DFT results

## Cs₃La₂PuSe₆ (C2/m)
r2SCAN+rVV10 results
E(VB) − E(VB−1) in the spin channel of the valence-band maximum: 0.10 eV
depth of the opposite-spin valence-band top below the VBM: 1.07 eV

## Cu2ZnGeSe4 (I-4)
r2SCAN with spin–orbit coupling results
remark: The undoped crystal's own electrons and holes change the coefficient by 10 μV/K or more up to 10¹⁹ per cm³ at 600 K and up to 10²⁰ at 900 K, and the second set's often at heavier doping and lower temperature too. Those values, of which some even have their sign reversed, hang on the gap, and on giving electrons and holes the same relaxation time. r2SCAN usually makes a gap too narrow. HSE06 gives these bands a gap of 0.99 eV
S_undoped(300 K) with DOS scattering: -447 μV K⁻¹
S_undoped(600 K) with DOS scattering: -211 μV K⁻¹
S_undoped(900 K) with DOS scattering: -140 μV K⁻¹

## MgPt₂Zn₂Ga₂ (R-3m)
r2SCAN meta-GGA results
absorption cross section per unit volume of a small sphere in water from 400 to 700 nm: 24 μm²/μm³
absorption cross section per unit volume of a small sphere in water from 700 to 1350 nm: 2.1 μm²/μm³

## In₃PAs₂ (Imm2)
MVS results
harmonic mean of the directional hole effective masses: 0.201 m_e

## ScGeO (P4/nmm)
HSE06 hybrid DFT results
computed band gap: 0.00 eV

## alpha-ZrI₂ (P2₁/m)
r2SCAN with spin–orbit coupling results
remark: The undoped crystal's own electrons and holes change the coefficient by 10 μV/K or more up to 10¹⁸ per cm³ at 300 K, up to 10²⁰ at 600 K and up to 10²⁰ at 900 K, and the second set's often at heavier doping and lower temperature too. Those values, of which some even have their sign reversed, hang on the gap, and on giving electrons and holes the same relaxation time. r2SCAN usually makes a gap too narrow
ratio of electrical conductivity to relaxation time along the highest-conductivity axis at 300 K without doping: 0.029 ×10¹⁸ per Ω m s
ratio of electrical conductivity to relaxation time along the highest-conductivity axis at 600 K without doping: 1.1 ×10¹⁸ per Ω m s
ratio of electrical conductivity to relaxation time along the highest-conductivity axis at 900 K without doping: 5.0 ×10¹⁸ per Ω m s
undoped electrical conductivity over relaxation time along the second principal axis at 300 K: 0.017 ×10¹⁸ per Ω m s
undoped electrical conductivity over relaxation time along the second principal axis at 600 K: 0.58 ×10¹⁸ per Ω m s
undoped electrical conductivity over relaxation time along the second principal axis at 900 K: 2.0 ×10¹⁸ per Ω m s

## AgSbS₁₆F₆ (C2/c), at 2 gigapascals
r2SCAN+D3(BJ)-ATM results
mean atomic volume: 19.5 Å3/atom
expt.: AgSbS16F6 (C2/c) at ambient pressure: volume = 21.92 Å³/atom (diffraction)

## Pt8Ge (I4/mmm), (110) surface, 11.7 Å film
r2SCAN meta-GGA results
mean nearest-neighbor separation: 2.667 Å
distance between the top and bottom atomic planes of the slab: 9.593 Å
closest atom–atom distance: 2.588 Å

## Li8NbO6 (P-1)
r2SCAN meta-GGA results
CBM effective mass: 11.00 m_e

## Mg2CdZn2Se5 (Imm2), electrons
r2SCAN with spin–orbit coupling results
absolute Seebeck coefficient S(T = 600 K) at doping level N = 1e+18 cm⁻³: -356 μV K⁻¹
absolute Seebeck coefficient S(T = 600 K) at doping level N = 1e+19 cm⁻³: -172 μV K⁻¹
absolute Seebeck coefficient S(T = 600 K) at doping level N = 1e+20 cm⁻³: -53 μV K⁻¹

## MgV₂O₂F₆ (C2)
r2SCAN+U results
magnetic moment at the V site: 0.78 Bohr magnetons
magnetic moment at the O site: -0.14 Bohr magnetons

## Cs3LaTm2Se6 (C2/m)
r2SCAN+rVV10 results
remark: 4f levels left out
ΔE_hull: 9 meV per atom
density ρ: 5.75 g/cc

## Ga4SnS7 (Pc), Sn vacancy
r2SCAN with HSE06 band edges results
remark: further charges may be stable
ZPL position for electron capture by a center of charge -1: 1.99 eV
Franck–Condon relaxation energy on electron trapping by the -1 charge state: 0.53 eV
⟨ħω⟩ (e⁻ capture, initial q = -1): 30 meV
Huang–Rhys factor S (lower bound, electron capture, q = -1): 18.0
classical electron capture barrier for charge state -1: 1.00 eV
vertical emission energy for radiative electron capture by the -1 state: 1.46 eV

## KNa2P3O9 (P-1), O vacancy, site 2i at 0.26 0.58 0.87
HSE06 hybrid DFT results
remark: further charges may be stable; From another starting structure this defect rearranged the whole cell, so a lower form exists, its energies are upper limits, and its levels may be wrong
ε(+/2+) − E_v: 1.89 eV
E_c − ε(+/2+): 5.27 eV
ε(0/+) − E_v: 1.91 eV
E_c − ε(0/+): 5.24 eV

## amorphous Ga0.9Al0.1O1.5 on Si
r2SCAN meta-GGA results
remark: a learned potential made the glass; this method failed its lab check
dielectric layer mass density: 4.741 g/cc
optical permittivity of the dielectric: 3.278

## Cs₂OsF₆ (I4/mmm)
r2SCAN meta-GGA results
ΔE_hull: 7 meV per atom
atomization energy per atom: 4.17 eV per atom
density ρ: 5.09 g/cc
formation energy with SOC: -2.524 eV per atom

## Pt₂Sb (C2/m)
r2SCAN meta-GGA results
ω_p: 5.40 eV
root-mean-square Fermi velocity: 6.56 ×10⁵ m/s
resistivity–mean free path product (ρλ): 12.3 ×10⁻¹⁶ Ω m²
lowest Drude plasma frequency: 3.88 eV
highest plasma frequency ω_p in any direction: 6.10 eV
product of bulk resistivity and mean free path (ρ_0λ) along the optimal axis: 9.87 ×10⁻¹⁶ Ω m²

## gallium arsenide (110)/cadmium silicon arsenide (110)
r2SCAN+rVV10 with dielectric-dependent hybrid r2SCAN band edges results
remark: not checked against measurements
valence-band offset (GaAs minus CdSiAs₂): 0.19 eV
conduction-band offset (GaAs minus CdSiAs₂): 0.00 eV

## YAlTeO₆ (P312), temperature: 300
HSE06 hybrid DFT results
κ_L along the highest-κ_L direction (BTE, HSE06, 300 K): 13.62 W m⁻¹ K⁻¹
average isotopically pure lattice thermal conductivity at 300 K (BTE, HSE06): 12.72 W m⁻¹ K⁻¹
4ph share of the total scattering rate of heat-carrying phonons at 300 K (HSE06 phonon BTE): 2.8 %
cutoff MFP giving half of the total lattice thermal conductivity at 300 K by the BTE with the HSE06 hybrid functional: 47.7 nm
lattice contribution to the a-axis thermal conductivity at 300 K (HSE06 + BTE): 13.62 W m⁻¹ K⁻¹
lattice thermal conductivity along the b axis at 300 K from the Boltzmann transport equation with HSE06: 13.62 W m⁻¹ K⁻¹

## alpha-IrSn₄, temp. 300 K
r2SCAN meta-GGA results
phonon frequency at which cumulative κ_lat reaches 50% of the total: 32 cm-1
phonon frequency at which cumulative κ_lat reaches 90% of the total: 74 cm-1

## interface of Al₀.₁₈₇₅Ga₀.₈₁₂₅N with Al₀.₃₇₅Ga₀.₆₂₅N grown on AlN(0001)
HSE06 with spin–orbit coupling results
remark: this method failed a lab check: barrier for holes
valence-band offset (Al₀.₁₈₇₅Ga₀.₈₁₂₅N minus Al₀.₃₇₅Ga₀.₆₂₅N): 0.153 eV

## CSe₂ (P4₂/mnm), at 2 gigapascals
DFT-LDA results
remark: doubtful
harmonic mean of the directional hole effective masses: 0.523 m_e

## Ba₂HfSe₂S₂ (I4/mmm), free carriers (electrons)
HSE06 with spin–orbit coupling results
absolute Seebeck coefficient S(T = 300 K) at doping level N = 1e+18 cm⁻³: -444 μV K⁻¹
absolute Seebeck coefficient S(T = 300 K) at doping level N = 1e+19 cm⁻³: -247 μV K⁻¹
absolute Seebeck coefficient S(T = 300 K) at doping level N = 1e+20 cm⁻³: -66 μV K⁻¹

## Cs₂Mg(SeO₃)₂ (R-3m)
r2SCAN meta-GGA results
magnitude of e²qQ/h at the O site: 8.47 MHz
highest nuclear quadrupole resonance frequency of oxygen: 2.54 MHz

## Cu₃SbS₄ (Pmn2₁)
r2SCAN meta-GGA results
density ρ: 4.73 g/cc
energy above the convex hull of competing phases: 21 meV per atom
atomization energy per atom: 3.56 eV per atom
expt.: Cu3SbS4 (famatinite, I-42m): density = 4.635 g/cm³ (300 K)

## SnGe₇Te₈ (R3m), substitutional nitrogen on the tellurium site (NTe)
a hydrogen-like model (on r2SCAN+rVV10's band mass) results
remark: a hydrogen-like estimate
depth of the defect's deepest level from the nearer band edge: 0.00 eV
N acceptor level above the valence band maximum: 0.00 eV

## amorphous Hf63Ti20La17 oxide
r2SCAN+rVV10 results
remark: a learned potential made the glass
Cahill-Watson-Pohl minimum thermal conductivity at T = 300 K: 0.89 W m⁻¹ K⁻¹
high-temperature minimum thermal conductivity (Cahill model): 0.98 W m⁻¹ K⁻¹
longitudinal wave velocity: 4.77 km/s
v_T: 2.46 km/s

## c-Si, phosphorus–zinc defect pair (PSi–ZnSi)
r2SCAN meta-GGA results
E_bind (positive if bound) for (P(Si)–Zn(Si))× from P(Si)• + Zn(Si)′: 1.04 eV
E_bind (positive if bound) for (P(Si)–Zn(Si))′ from P(Si)• + Zn(Si)′′: 1.31 eV

## Mg₄Rh₇P₆ (Im-3m)
r2SCAN meta-GGA results
root mean square electron velocity on the Fermi surface: 0.32 ×10⁶ m/s
ħω_ln: 22 meV
Allen–Dynes root-mean-square phonon frequency ω_2: 27 meV
λ⟨(ħω)²⟩: 260 meV²
phonon energy ħω where cumulative λ(ω) reaches λ/2: 22 meV
ħω_max: 48 meV

## CaO (Cmcm), (1 1 0) slab
r2SCAN meta-GGA results
surface energy per unit area: 0.90 J/m2
expt.: CaO (Fm-3m): mean surface energy = 1.31 J/m² (296 K, total surface energy, heat of solution)

## TiWNiAl (F-43m)
HSE06 hybrid DFT results
electronic DOS in a window of about ±0.2 eV centered on the Fermi energy: 1.080 states/eV per atom
Fermi velocity averaged over the Fermi surface: 2.664 10⁵ m/s

## NaVTe₂ (C2/m)
r2SCAN+rVV10 results
heat of formation: -0.78 eV per atom